Computed values

MnCr2F8 in I-42m | r2SCAN with spin–orbit coupling | m_orb(Cr) for M ∥ c -0.029 μB | local orbital moment on Cr for spin quantisation along the a axis -0.026 μB
monoclinic MgO5SiTi in Cc | r²SCAN | effective mass of holes normal to the (100) plane 2.7 m0 | hole eff. mass (c direction) 8.1 m0 | hole mass along the b-axis 10 m0
monoclinic Al2Pt2Sc in P21/m | r²SCAN | average interband ε₂ between 800 and 2500 nm 27
VRhB3 in Cmcm | r²SCAN | wavelength of the reflectance dip 510 nm | dip reflectance 49 %
ZnTa2O6 in R3 | HSEsol, of the electrons alone, at long wavelengths | refractive index (RI) 2.146 | birefringence 0.011
trigonal CsO8P2Sb in P-3, CB electrons | r2SCAN with spin–orbit coupling | peak thermoelectric power factor per relaxation time at room temperature 4.0 ×10¹⁰ W/(m K² s) | peak thermoelectric power factor per relaxation time at 600 K 8.3 ×10¹⁰ W/(m K² s) | peak thermoelectric power factor per relaxation time at 900 K 10 ×10¹⁰ W/(m K² s)
tetragonal C3O6 in P41212 | optB86b-vdW | V/N 12 Å³ per atom [experiment: C3O6 (Pa-3): volume = 14.82 Å³/atom (150 K, diffraction)]
hexagonal As2CuLiSr2 in P-6m2 | r²SCAN | r2SCAN gap without SOC 0.86 eV
P4/mmm MnIr(110) on Pm-3n Nb3Sn(100) | r2SCAN+rVV10 | work of separation W_sep 4.52 J/m² | shortest interatomic distance across the interface 2.65 Å | Φ(film) − Φ(substrate) 0.72 eV
rhombohedral GaMn2O6Pa in R3 | r²SCAN | calculated VBM–CBM gap 1.8 eV
Y2RhCu3 in Fmmm | r²SCAN | intensity reflection coefficient at 450 nm 56 % | intensity reflection coefficient at 550 nm 56 % | intensity reflection coefficient at 633 nm 58 % | intensity reflection coefficient at 650 nm 58 %
rhombohedral MgZr2(0001) slab in R-3m | r2SCAN+rVV10 | work function Φ 3.2 eV